Task: estimate the r2SCAN result for Al2O3 (P2/c).
Answer: calculated VBM–CBM gap 5.26 eV
When Al2O3 (sapphire, R-3c) is measured, the band gap is 9.0 eV.

Q: What does HSE06 give for Tl2BaMoCl8 (P2/m)?
A: The calculated VBM–CBM gap is 1.15 eV.

Task: estimate the HSE06 result for hexagonal ZnTe (P63mc) ([11-20], [0001] shear strain component = +2.4%).
Answer: calculated VBM–CBM gap 2.24 eV
Experimentally, ZnTe (P63mc) has a band gap of 2.3 eV (nanostructure, micro-photoluminescence of single nanowires at room temperature).

Q: What does HSE06 give for CaZnAg4 (F-43m)?
A: The calculated VBM–CBM gap is 0.00 eV.

Q: What does HSE06 give for Tl3Bi2SbSe6 (C2/m)?
A: The calculated VBM–CBM gap is 0.30 eV.

Task: estimate the HSEsol result for Ca2AsI (R-3m).
Answer: calculated VBM–CBM gap 2.09 eV

Task: estimate the HSE06 result for BaSrCo4O8 (P-31m) (remark: not the ground state; doubtful: the run may have ended in a false, metastable or unconverged electronic or spin state).
Answer: calculated VBM–CBM gap 0.00 eV

Q: What does HSE06 give for BaAg4Se3 (Cmcm)?
A: The calculated VBM–CBM gap is 0.81 eV.

Q: What does BEEF-vdW give for La2Cu (Pnnm)?
A: The calculated VBM–CBM gap is 0.00 eV.

Q: What does HSE06 give for Hf3Au4Si2 (P-62m)?
A: The calculated VBM–CBM gap is 0.00 eV.

Q: What does an optimally tuned hybrid with spin-orbit coupling give for GaTaO4 (I41md)?
A: The calculated VBM–CBM gap is 4.59 eV.
When GaTaO4 (P2/c) is measured, the band gap is 4.61 eV (powder, diffuse reflectance).

Task: estimate the r2SCAN result for Cd2Al2Se5 (P-3m1).
Answer: calculated VBM–CBM gap 1.04 eV

Q: What does HSE06+D3 give for AlSCl (R3m)?
A: The calculated VBM–CBM gap is 4.89 eV.

Task: estimate the PBEsol result for Ag4SbBi (F-43m).
Answer: calculated VBM–CBM gap 0.00 eV

Q: What does LDA give for TaNb2CN2 (P-3m1)?
A: The calculated VBM–CBM gap is 0.00 eV.

Q: What does PBEsol give for HfFe2Al (Fm-3m) (-1% uniaxial strain along [110])?
A: The calculated VBM–CBM gap is 0.00 eV.

Task: estimate the HISS result for Na2AuCoO4 (Amm2) (remark: not the ground state).
Answer: calculated VBM–CBM gap 3.80 eV

Q: What does HSE06+D3 give for PbBi7O8Cl8 (P4mm)?
A: The calculated VBM–CBM gap is 1.29 eV.

Task: estimate the TASK result for Cu3UO4 (I4/mmm) (remark: doubtful).
Answer: calculated VBM–CBM gap 0.00 eV

Q: What does r2SCAN give for Cs3RbLi2P2 (Pm) (-1.5% uniaxial strain along [100])?
A: The calculated VBM–CBM gap is 1.42 eV.

Task: estimate the HSE06 result for sphalerite (ZnS).
Answer: calculated VBM–CBM gap 3.38 eV
Experiment gives it a band gap of 3.67 eV (zinc-blende, 298 K, direct, optical absorption).

Task: estimate the HSE06 result for a sheet of GaB3N2P2 (in-plane uniaxial ε = -1%, ⊥ shortest lattice translation).
Answer: calculated VBM–CBM gap 2.60 eV

Task: estimate the GW (G0W0 from r²SCAN) result for SnGe3S4 (Pm).
Answer: calculated VBM–CBM gap 1.67 eV
In experiments on Ge0.75Sn0.25S (Pnma), the band gap is 1.4 eV (nanostructure, diffuse reflectance).

Task: estimate the HSE06 result for BaPb2MnCl8 (P2/m).
Answer: calculated VBM–CBM gap 4.25 eV